First-principles data

At the r2SCAN + spin-orbit coupling level, MnVP2O7 (#5) shows a m_orb(V) for M ∥ [0.13 0 1] of -0.029 μB and a m_orb(V) for M ∥ b of -0.028 μB.
At the r2SCAN meta-GGA level, Lu6RuO12 (#148) shows a first moment of the normalized lutetium partial phonon density of states of 130 cm^-1, a first moment of the normalized ruthenium partial phonon density of states of 259 cm^-1 and a first moment of the normalized oxygen partial phonon density of states of 413 cm^-1.
According to r2SCAN meta-GGA, BaLa2H8 (#71) has an E_form of -0.66 eV atom⁻¹.
At the r2SCAN meta-GGA level, LaTiSe3 (Pnma) shows an average La Bader charge of 1.85 e, an average Ti Bader charge of 1.60 e and an average Se Bader charge of -1.15 e.
According to HSE06 hybrid DFT, NaLiSnAs2 (#12) has a calculated minimum vertical gap between the valence and conduction bands of 0.53 eV, a calculated fundamental gap including spin–orbit effects of 0.48 eV and a calculated smallest same-k valence-to-conduction gap with SOC of 0.48 eV.
At the HSE06 hybrid DFT level, CdBeTe2 (#122) shows a magnetic moment per atom of 0.00 μB/atom.
At the DFT (PBEsol) level, NaLiSn2I6 (R3) shows a volume per atom of 37.0 Å³/atom.
According to r2SCAN meta-GGA, SrGa2O4 (#4) has a largest linear electro-optic coefficient of 1.86 pm/V, a largest product of the cubed refractive index and the Pockels coefficient of 10.3 pm/V and a maximum electro-optic figure of merit n³r/ε (ε along the field) of 1.08 pm/V.
At the r2SCAN meta-GGA level, CeCo2Al8 (#55) shows a volume per atom of 16.0 Å³/atom. In the lab, it shows a volume of 16.40 Å³/atom (293 K, diffraction).
According to r2SCAN+rVV10, C8H6BrIN2O3 (P-1) has an average C Bader charge of 0.25 e, an average H Bader charge of 0.16 e, an average O Bader charge of -0.75 e, an average N Bader charge of -0.50 e, an average I Bader charge of 0.24 e and an average Br Bader charge of 0.04 e.
At the r2SCAN with HSE06 band edges level, the Nb self-interstitial in sulvanite-type Cu3NbS4 shows a charge-state transition level (+3/+2) referenced to the VBM of 0.06 eV, a charge-state transition level (+3/+2) under the CBM of 2.57 eV, a charge-state transition level (+2/+1) referenced to the VBM of 0.89 eV, a charge-state transition level (+1/0) referenced to the VBM of 1.84 eV and a charge-state transition level (+1/0) under the CBM of 0.79 eV.
According to DFT-LDA, In4NAs2Bi (I-4) has a Voigt–Reuss–Hill shear modulus of 24.01 GPa, a polycrystalline Young's modulus (Hill) of 64.11 GPa, a stiffness matrix element C11 of 87.93 GPa, a stiffness matrix element C12 of 53.82 GPa, a stiffness matrix element C13 of 53.58 GPa and a stiffness matrix element C33 of 84.45 GPa.
According to r2SCAN+rVV10, YCl3 (#12) has an E_form of -2.68 eV atom⁻¹. Experiment gives YCl3 (C2/m) a formation enthalpy of -1000 kJ/mol, or -2.591 eV/atom (298 K, evaluated from experimental literature data).
According to r2SCAN meta-GGA, BaRu2In9 (#191) has an ε″ (interband, 0.5 eV) of 25, an ε″ (interband, 0.75 eV) of 15, an ε″ (interband, 1 eV) of 17, an ε″ (interband, 1.25 eV) of 24, an ε″ (interband, 1.5 eV) of 37 and an ε″ (interband, 2 eV) of 27.
At the r2SCAN+rVV10 level, amorphous Ti0.66La0.34O1.83 (remark: a learned potential made the glass) shows a high-frequency relative permittivity (ε∞) of 4.86 and a static relative permittivity of 27.2.
At the HSE06 hybrid DFT level, Ti2Ge (#129) (remark: doubtful: it includes the strain energy of another functional's geometry) shows a total energy with respect to the P-62m structure of 62.59 meV/atom.
At the r2SCANh level, MgO (Fm-3m) shows a calculated minimum vertical gap between the valence and conduction bands of 6.64 eV. Experiment gives MgO (Fm-3m) a band gap of 7.7 eV (approximate).
According to r2SCAN meta-GGA, the (121) Ba3Si2B6O16 surface (#2) (top layer O, then O and SiB2O5) has an energy of filled surface states above the top of the valence band of 0.71 eV, an unoccupied surface-state depth (Ec − Ess) of 0.59 eV and a mean of the two principal surface stresses (tension positive) of 0.9 N/m.
According to r2SCAN meta-GGA, PdPt2F9 (#5) has a Pd spin moment magnitude (with SOC) of 0.84 μB.
According to r2SCAN + spin-orbit coupling, electron carriers in Na2HgPb (#216) (remark: The undoped crystal's own electrons and holes change the coefficient by 10 μV/K or more up to 10²⁰ per cm³ at 300 K, up to 10²¹ at 600 K and up to 10²¹ at 900 K, and the second set's often at heavier doping and lower temperature too. Those values hang on the overlap, and on giving electrons and holes the same relaxation time. r2SCAN can close a real gap. HSE06 gives these bands no gap) has a highest power factor normalised by the relaxation time at room temperature of 7.6 ×10¹⁰ W/(m K² s), a highest power factor normalised by the relaxation time at 600 K of 28 ×10¹⁰ W/(m K² s) and a highest power factor normalised by the relaxation time at 900 K of 58 ×10¹⁰ W/(m K² s).
According to vdW-DF-cx, ordered Ta0.5Nb0.5Pd (#123) (remark: doubtful: it includes the strain energy of another functional's geometry) has a ΔE_mix vs. P4/mmm NbPd and P4/mmm TaPd of -3.652 meV/atom.
At the r2SCAN meta-GGA level, ScHfAu4 (#123) shows a volume per atom of 18.3 Å³/atom.
According to r2SCAN+D4, BiS2 (#12) has a ρ_calc of 6.24 g/cm^3 and a decomposition energy (negative if stable) of 12 meV/atom.
According to DFT (PBEsol), SrCa2Au3 (#123) has a lowest zone-center optical phonon frequency (negative if imaginary) of 46.47 cm^-1, a basal-plane resistivity due to electron-phonon scattering at room temperature of 12.54 micro-ohm cm, a 300 K lattice-scattering resistivity along c of 15.49 micro-ohm cm, a λ of 0.362 and an electron mean free path at room temperature of 8.439 nm.
According to r2SCAN meta-GGA, EuMgSi (#62) has a N_5d(EF) of Eu in states/(eV·Eu atom) of 0.28, a N_4f(EF) of Eu in states/(eV·Eu atom) of 0.81 and a N_3p(EF) of Si in states/(eV·Si atom) of 0.13.
According to r2SCAN with HSE06 band edges, a Li-on-Sr substitution in tetragonal perovskite SrHfO3 (remark: The perfect crystal gains by a distortion that a defect or a carrier set off in another calculation, so it is probably unstable at 0 K, and these numbers are for the undistorted form) has a charge-state transition level (0/-1) referenced to the VBM of 0.95 eV and a charge-state transition level (0/-1) under the CBM of 4.77 eV.
At the r2SCAN+rVV10 level, Mg4SiTe6 (#9) shows a distance between the nearest silicon and tellurium atoms of 2.47 angstrom and a distance between the nearest magnesium and tellurium atoms of 2.81 angstrom.
At the r2SCAN+U level, a random solid solution of Co0.5Zn0.5PtF6 (#148) shows an E_form of -1.93 eV atom⁻¹.
According to r2SCAN+rVV10, barium tritelluride (001) grown on lanthanum oxyselenide (01-11) has an interfacial work of separation of 0.32 J/m^2, a minimum interfacial distance of 2.54 angstrom and a dipole-induced potential shift at the interface of 0.65 eV.
According to r2SCAN meta-GGA, BaTiO3 (Amm2) has a distance between the nearest titanium and oxygen atoms of 1.85 angstrom and a distance between the nearest barium and oxygen atoms of 2.77 angstrom.
At the HSE06 + spin-orbit coupling level, electron carriers in CuZn2AlS4 (#121) shows a highest power factor normalised by the relaxation time at room temperature of 1.9 ×10¹⁰ W/(m K² s), a highest power factor normalised by the relaxation time at 600 K of 6.9 ×10¹⁰ W/(m K² s) and a highest power factor normalised by the relaxation time at 900 K of 19 ×10¹⁰ W/(m K² s).
According to r2SCAN+rVV10 and r2SCAN, AgCu2NbSe4 (#111) (remark: signs depend on the cell's orientation) has a piezoelectric stress coefficient e14 of -0.07 C/m² and a piezoelectric stress coefficient e36 of -0.10 C/m².